DFT results

Ti3B2O (No. 71); r2SCAN-L (remark: doubtful: it includes the strain energy of another functional's geometry); ΔE vs. C2/m order: -21.05 meV atom⁻¹
YbOCl (R-3m); r2SCAN+D3(BJ); c: 27.38 Å; density ρ: 6.805 g/cc; min. Cl–1NN distance: 2.743 Å; maximum first-shell bond length around chlorine: 2.743 Å [measured: a = 3.725, c = 27.84 Å (powder, X-ray diffraction)]
Ni2RhPt5 (No. 55); r²SCAN; Ni atomic magnetic moment μ(Ni): 1.02 μB; Rh atomic magnetic moment μ(Rh): 0.54 μB
ZnInAlS4 (No. 82); GGA-PBEsol; softest optical mode frequency at q = 0 (negative if unstable): 88.77 1/cm; relative permittivity ε_r (electronic contribution, averaged over directions): 5.842; polarization-averaged long-wavelength refractive index: 2.417; birefringence Δn (n_e − n_o): -0.013
MnCuAu2 (P4/mmm); r2SCAN + spin-orbit coupling; MAE density: -5.10 MJ/m³; E_MAE: -2.0 meV per magnetic atom; spin magnetization: 0.81 T
RbYO2 (R-3m); r²SCAN; mean atoms-in-molecules (AIM) basin volume for Rb: 22.9 Å3; mean atoms-in-molecules (AIM) basin volume for Y: 12.9 Å3; mean atoms-in-molecules (AIM) basin volume for O: 16.3 Å3
LiCu6Al6 (No. 71); r²SCAN; CIE L*: 82; a* value: 6; yellowness (b*): -2; colour coordinate C* (CIELAB): 6
Ba2SnTe2Se2 (No. 11); r2SCAN+rVV10; C46: -2.1 GPa
theta-Al2O3; AFQMC on the volume (with the RPA's size correction and r2SCAN's curve); bulk modulus K calculated with AFQMC: 199 GPa; V_0 (AFQMC): 9.45 Å^3/atom [measured: volume = 9.37 Å³/atom (diffraction); Al2O3 (corundum, R-3c): bulk modulus = 253 GPa (isothermal, ruby, powder XRD)]
bixbyite In2O3 (No. 206), Sn_In-Zr_In pair; PBE0; E_b (> 0 is attractive) for Sn_In[+] + Zr_In[+] ⇌ (Sn_In–Zr_In)[2+]: -0.32 eV
MnRh3Al2 (No. 123); r²SCAN; worst-axis ρ_0λ: 48.1 ×10⁻¹⁶ Ω m²
amorphous C83N9Si8 (2.609 g/cc); r2SCAN+rVV10 (remark: a learned potential made the glass; this method failed its lab check; its conductivities tend to be low); κ_AF at 100 K: 0.446 W/(m K); κ_AF at 150 K: 0.794 W/(m K); κ_AF at 200 K: 1.12 W/(m K); κ_AF at 250 K: 1.41 W/(m K); κ_AF at 400 K: 1.99 W/(m K); κ_AF at 500 K: 2.22 W/(m K)
Y2O2S (No. 71); r2SCAN shifted to the HSE06 gap; RI at 589 nm (along a): 2.17; n (E ∥ b, λ = 589 nm): 1.96; refractive index at 589 nm for light polarized along c: 2.09 [measured: Y2O2S (P-3m1): refractive index = 2.16]
CuZn(110)/ZnO(10−10) (wurtzite structure) stack; r2SCAN+rVV10; equilibrium interfacial distance d_0: 2.12 Å
Y4MgV3O12 (No. 2); r2SCAN+U; conduction-band density-of-states effective mass: 9.0 m0; 300 K effective density of conduction-band states N_C: 6.8e+20 cm⁻³; energy separation to the next conduction band of the same spin: 0.00 eV; hole effective mass m_p*: 14 m0; valence-band density-of-states effective mass: 9.8 m0; 300 K effective density of valence-band states N_V: 7.7e+20 cm⁻³
MgCu2-type CaAl2; r²SCAN; heat of formation: -0.36 eV atom⁻¹ [measured: formation enthalpy = -100 kJ/mol]